First-principles data

r2SCAN meta-GGA predicts that CuSrH<sub>2</sub>F<sub>8</sub> (P-1, triclinic) has a calculated energy band gap of 0.86 eV.

HSE06 hybrid DFT gives Cu<sub>4</sub>Au<sub>5</sub>Ge (P4/mmm, tetragonal) a calculated energy band gap of 0.00 eV.

DFT-LDA gives Sn<sub>3</sub>SeS<sub>5</sub> (R3, rhombohedral) (-2.25% uniaxial strain along [11-20], other dimensions held) a calculated energy band gap of 0.99 eV.

rMS-RPBEl gives NiZnMg<sub>2</sub> (P4/mmm, tetragonal) a calculated energy band gap of 0.00 eV.

HISS predicts that ordered LaAl<sub>1.5</sub>Ga<sub>0.5</sub> (Pmm2, orthorhombic) has a calculated energy band gap of 0.00 eV.

TPSS predicts that ZnMg<sub>5</sub>O<sub>6</sub> (Amm2, orthorhombic) has a calculated energy band gap of 2.25 eV.

HSE12s gives NaLaCa<sub>2</sub>Se<sub>4</sub> (Cmmm, orthorhombic) a calculated energy band gap of 2.86 eV.

HSE06 hybrid DFT predicts that a (010)-oriented film of Al<sub>2</sub>Sr<sub>3</sub>Ge<sub>2</sub> (about 7 Å thick, with Sn for the outermost Al) has a calculated energy band gap of 0.00 eV.

HSE06 hybrid DFT predicts that Y<sub>4</sub>Ba<sub>3</sub>O<sub>9</sub> (R-3, rhombohedral) (on the lattice of Ba3In4O9) has a calculated energy band gap of 5.43 eV. Experiment gives unstrained Y4Ba3O9 (R3) a band gap of 5.59 eV (powder, diffuse reflectance).

GW (G₀W₀@HSE06) gives Ruddlesden-Popper Zn<sub>2</sub>K<sub>3</sub>F<sub>7</sub> a calculated energy band gap of 8.92 eV.

r2SCAN meta-GGA predicts that Rh<sub>5</sub>Sc<sub>6</sub>Si (Cmmm, orthorhombic) has a calculated energy band gap of 0.00 eV.

HSE06 hybrid DFT predicts that WTiC (Cm, monoclinic) has a calculated energy band gap of 0.00 eV.

HSE06 hybrid DFT predicts that C8H24Cl4N2Pd (P42/mnm) has a calculated energy band gap of 3.44 eV.

HSE06 hybrid DFT gives CsLiY2S4 (Cmcm) a calculated energy band gap of 2.88 eV.

HSE06 hybrid DFT gives ordered In<sub>0.125</sub>Al<sub>0.875</sub>N (Cm, monoclinic) a calculated energy band gap of 4.53 eV.

HSE06 hybrid DFT predicts that NH<sub>4</sub>MgF<sub>3</sub> (P-4m2, tetragonal) has a calculated energy band gap of 9.08 eV.